Calculated properties

According to r2SCAN meta-GGA, MnPtGa in F-43m has a chroma C* of 5, a lightness L* of 75, a redness a* of 4, a yellowness b* of -3, a least plasma energy over polarisations of 2.15 eV and a ratio of the second-greatest to the greatest of the three principal plasma energies of 1.

At the r2SCAN meta-GGA level, Fe5Ir3 in Cmmm shows an energy of formation of -0.17 eV/atom.

At the HSE06 hybrid DFT level, tetragonal Na2MgPbSe4 in I-4, No. 82 (at 1 GPa) shows a lowest optical phonon at the zone centre (negative if imaginary) of 53.74 cm⁻¹.

At the r2SCAN meta-GGA level, CaTi4(AsO4)6 in R-3 shows an elastic constant (C11) of 105 GPa, an elastic constant (C12) of 13.1 GPa, an elastic constant (C13) of 48.1 GPa, an elastic constant (C33) of 142 GPa, an elastic constant (C44) of 51.2 GPa and an elastic constant (C14) of -5.8 GPa.

At the HSE06 hybrid DFT level, orthorhombic K2NaGaSb2 in Ibam, No. 72 shows a calculated band gap of 1.09 eV.

According to r2SCAN meta-GGA, cubic ScTiNiIr in F-43m, No. 216 has a net moment of 0.00 μB/atom.

At the HSE06+D3 level, rhombohedral YInTeSe in R3m, No. 160 shows a calculated least direct gap of 1.63 eV, a density of 5.80 g/cm³ and an energy above competing phases of 87 meV/atom.

At the r2SCAN meta-GGA level, orthorhombic Rh2Pd3Pt3 in Immm, No. 71 shows a states at Fermi level with spin-orbit coupling of 1.14 per eV per atom.

According to r2SCAN meta-GGA, cubic FeCo3 in Pm-3m, No. 221 has a unscreened plasma energy of free electrons of 7.17 eV, a lowest plasmon of 11.94 eV, a plasmonic quality −ε1/ε2 at 633 nm of 0.46, a sunlight absorbed by an opaque piece of 32 %, a daylight through a 10 nm film of 22 % and a mean interband ε2 from 800 to 2500 nm of 29.

At the DFT (PBEsol) level, orthorhombic CaSn2O5 in Cmcm, No. 63 shows a lowest optical phonon at the zone centre (negative if imaginary) of 74.26 cm⁻¹.

According to HSE06 hybrid DFT, monoclinic MnAl2Br2Cl6 in C2/m, No. 12 has a sizes of the largest moments within atomic spheres (Mn) of 4.50 μB.

According to HSE06 hybrid DFT, the Cd(Ga)–Zn(Ga) center in zinc-blende GaP has a binding energy (positive if they attract) (Cd_Ga(-1) + Zn_Ga(-1) + 2 h⁺ → Cd_Ga–Zn_Ga(0)) of 0.24 eV, a binding energy (positive if they attract) (Cd_Ga(-1) + Zn_Ga(-1) + h⁺ → Cd_Ga–Zn_Ga(-1)) of 0.13 eV and a binding energy (positive if they attract) (Cd_Ga(-1) + Zn_Ga(-1) → Cd_Ga–Zn_Ga(-2)) of -0.35 eV.

At the r2SCAN meta-GGA level, Y2SeS in R-3m (remark: metallic, and in good metals electrons carry most of the heat) shows a bulk over shear modulus of 2.03, a longitudinal sound speed of 5.24 km/s, a transverse sound speed of 2.86 km/s, a mean sound speed of 3.19 km/s, a Debye temperature of 336 K and a minimum lattice thermal conductivity of 0.76 W/(m K).

At the HSE06 + SOC level, holes in LiSbS2 in C2/c shows a highest power factor over relaxation time (with a coefficient of at least 100 microvolt per K, 900 K) of 14 ×10¹⁰ W/(m K² s).

At the r²SCAN+rVV10 level, triclinic C4H6N2O7SSr in P-1, No. 2 shows a mean electron mass of 37.00 m_e.

At the vdW-DF2 level, rhombohedral AuNi2IO6 in R3, No. 146 (remark: doubtful: the cells may be in different spin or electronic states, so their differences needn't come from the stated change) shows a net moment of 0.20 μB/atom.

At the r2SCAN meta-GGA level, monoclinic Cu2ZnSiS2Te2 in C2, No. 5 (ε_biax = -1.5% in the (001) plane) shows a lowest optical phonon at the zone centre (negative if imaginary) of 67.03 cm⁻¹.

According to r²SCAN+U, Ti2VO4 in Fdd2 (at 600 K) has a lattice thermal conductivity of 5.0 W/(m K), an isotopically pure lattice thermal conductivity of 5.0 W/(m K), a lattice thermal conductivity in 100 nm grains of 4.0 W/(m K), a lattice thermal diffusivity of 1.4 mm²/s, an isochoric heat capacity of 3.63 MJ/(m³ K) and a heat capacity weighted anharmonic linewidth percent of frequency of 3.0.

At the r2SCAN meta-GGA level, tetragonal ordered Mg0.5Zn0.5La in P4/mmm, No. 123 shows a volume of 28.9 Å³/atom.

According to PET-OMat-S (machine-learned potential), tetragonal Mn2FeAl3 in P4/mmm, No. 123 has an elastic constant C44 of 128.3 GPa, a Poisson's ratio (Hill average) of 0.283, a longitudinal speed of sound in a polycrystal of 6.122 km/s, a transverse speed of sound in a polycrystal of 3.365 km/s and an elastic Debye temperature of 480.9 K.

At the r2SCAN meta-GGA level, NiGeP3 in Cc shows a unscreened plasma energy of free electrons of 3.72 eV, a least unscreened plasma energy over polarisations of 2.91 eV, a lowest plasmon of 19.64 eV, a sunlight absorbed by an opaque piece of 51 %, a daylight through a 10 nm film of 28 % and a width of hyperbolic range of 0.00 eV.

At the r²SCAN+U level, monoclinic NaGe2VO6 in C2/c, No. 15 shows a Neel temperature of 13 K, a mean field temperature of 22 K, a Curie Weiss temperature of -16 K, a magnon bandwidth of 6.5 meV and a fastest magnon speed of 2.0 km/s. Experiment gives it a Néel temperature of 18 K (from the magnetic susceptibility, on a powder) and a Curie-Weiss temperature of -39 K (give or take 5, from the magnetic susceptibility, on a powder).

At the r²SCAN+U+rVV10 level, triclinic CsAg2CrCl8 in P-1, No. 2 shows a net moment of 0.00 μB/atom.

At the r²SCAN+rVV10 level, orthorhombic C16H12N2O8Zn in Fdd2, No. 43 shows a calculated least direct gap of 3.05 eV.